First-principles data

[LAK] KMgAlP2 (space group No. 12): formation energy per atom = -0.77 eV per atom
[r²SCAN] U5P2S3 (space group No. 166): largest site-resolved magnetic moment = 2.26 μB, saturation magnetization = 0.69 T, absolute spin polarisation at the Fermi level = 17 %, energy by which FM order is favored over the best competing order = 11 meV per magnetic atom
[r²SCAN] LiRhPb6 (space group No. 148): mean atomic volume = 27.9 Å³ per atom
[GGA-PBE] Pb3IF5 (space group No. 8): mean atomic volume = 22.3 Å³ per atom
[GGA-PBE] ilmenite-type nickel(II) titanate, uniaxial strain ∥ [1-100]: -2.4%: largest atomic spin magnetic moment = 1.524 μB, strain-induced change in total energy = 4.268 meV atom⁻¹, axial stress under uniaxial loading (tensile positive) = -5.296 GPa; vs measured: unstrained NiTiO3 (R-3): ordered moment = 2.3 μB (for Ni, neutron diffraction)
[GGA-PBEsol] B3PN2 (space group No. 44): aggregate compressional wave velocity VP = 13.55 km s⁻¹, speed of sound (shear waves, polycrystal) = 8.717 km s⁻¹, Debye characteristic temperature from elastic data = 1446 K
[r²SCAN+rVV10] MgBe2MnTe4 (space group I-42m): calculated VBM–CBM gap = 1.90 eV
[r²SCAN] Ta2CoNi (space group No. 47): electronic DOS in a window of about ±0.2 eV centered on the Fermi energy = 0.939 states/eV per atom, ⟨vF⟩ = 4.116 10⁵ m/s, free-carrier plasma energy averaged over all directions = 6.191 eV, directionally averaged resistivity–mean free path product = 6.376 10⁻¹⁶ Ω m²
[r²SCAN+U] Na2CaCrO4 (space group Pmn21) (remark: the magnetic order is undecided): largest site-resolved magnetic moment = 1.54 μB, saturation magnetization = 0.20 T, energy by which FM order is favored over the best competing order = 0.0 meV per magnetic atom
[WC] BaTaO3 (space group No. 221): calculated VBM–CBM gap = 0.00 eV
[GGA-PBE] CaZr2Zn6 (space group No. 191): formation energy per atom = -0.33 eV per atom
[PET-OMAD-S (machine-learned potential)] tantalum arsenide (space group No. 109) (remark: without LO-TO splitting): highest-frequency Γ mode without LO–TO splitting = 263 cm⁻¹; vs measured: highest zone-centre phonon = 260.9 cm⁻¹ (non-centrosymmetric body-centred tetragonal, single crystal, 300 K, polarized Raman scattering)